DFT results

crystal	symmetry	theory	average volume per atom [Å³/atom]	lab value
CaNiCu2Ga4	R-3m	r²SCAN	16.3	-
tetragonal Fe6CoAl	P4/mmm	r²SCAN	11.8	-
monoclinic TiNi4Ir	C2/m	r²SCAN	11.8	-
tetragonal SrPd2P2	P4/mmm	LAK	18.6	SrPd2P2 (I4/mmm): volume 17.48 Å³/atom (diffraction)